First-principles data

CsSmS2 (No. 166) / r2SCAN+rVV10 / ΔHf -2.2 eV atom⁻¹
Sn2Ge3SeTe4 (No. 160) / r2SCAN+rVV10 (remark: doubtful: it includes the strain energy of another functional's geometry) / ΔHf -0.2 eV atom⁻¹
MnCo5Al4 (R-3m) / r2SCAN / ΔHf -0.5 eV atom⁻¹
LuInGa2O6 (Pbca) / r2SCAN / ΔHf -2.5 eV atom⁻¹
CdZn3S3Se (R3m) / PBEsol / ΔHf -0.7 eV atom⁻¹
GaAl11 (P6/mmm) / r2SCAN / ΔHf 0.1 eV atom⁻¹
KAgF3 (No. 62) / PBEsol / ΔHf -1.8 eV atom⁻¹
Li5YO4 (No. 10) / r2SCAN / ΔHf -2.4 eV atom⁻¹
FrYTe2 (No. 194) / MS1 (remark: doubtful: it includes the strain energy of another functional's geometry) / ΔHf -1.5 eV atom⁻¹
Mo2VReS8 (No. 44) / MACE-MPA-0 (machine-learned potential) (remark: doubtful: it includes the strain energy of another functional's geometry) / ΔHf -0.7 eV atom⁻¹
CsLiTlSb (No. 160) / r2SCAN+rVV10 / ΔHf -0.5 eV atom⁻¹
Co5Ga2As (No. 55) / r2SCAN / ΔHf -0.1 eV atom⁻¹
TlGaO2 (Ima2) / r2SCAN / ΔHf -1.6 eV atom⁻¹
SrSeO4 (No. 14) / HSE06 / ΔHf -1.7 eV atom⁻¹ [expt.: formation enthalpy -1143 kJ/mol (298 K)]
LaVO4 (No. 88) / HSE06 / ΔHf -3.1 eV atom⁻¹
Mg2CuIn (No. 38) / r2SCAN / ΔHf -0.1 eV atom⁻¹
Dy2Ni12P7 (No. 174) / r2SCAN / ΔHf -0.8 eV atom⁻¹
Hf3Si2 (P4/mbm) / r2SCAN / ΔHf -0.8 eV atom⁻¹
Fe3Co4Cu (No. 123) / r2SCAN (remark: doubtful: it includes the strain energy of another functional's geometry) / ΔHf -0.1 eV atom⁻¹
LaTcSiN (P4/nmm) / r2SCAN / ΔHf -1.1 eV atom⁻¹
Ti2GaAl3 (No. 166) / r2SCAN / ΔHf -0.4 eV atom⁻¹
Rb2AlH5 (No. 123) / r2SCAN / ΔHf -0.3 eV atom⁻¹
IrGe (No. 129) / r2SCAN / ΔHf 0.0 eV atom⁻¹ [expt.: IrGe (Pnma): formation enthalpy -66.21 kJ/mol (direct synthesis calorimetry)]
Ca3Pd2Ag (No. 123) / r2SCAN / ΔHf -0.5 eV atom⁻¹
CsCoMnCl6 (No. 5) / r2SCAN+U+rVV10 / ΔHf -1.4 eV atom⁻¹
CsYTlInI6 (No. 146) / PBEsol / ΔHf -1.3 eV atom⁻¹
AgGa3P2Se2 (P-4m2) / PET-OMAD-S (machine-learned potential) / ΔHf -0.4 eV atom⁻¹
Cs2Na2IrO4 (No. 12) / r2SCAN / ΔHf -1.4 eV atom⁻¹
CuNi2CrO6 (No. 11) / r2SCAN+U / ΔHf -1.3 eV atom⁻¹
Na2GeClBr3 (No. 71) / AM05 / ΔHf -1.1 eV atom⁻¹
CsK2VBr8 (No. 10) / r2SCAN+rVV10 / ΔHf -1.4 eV atom⁻¹
ZrNiSb (No. 62) / r2SCAN / ΔHf -0.7 eV atom⁻¹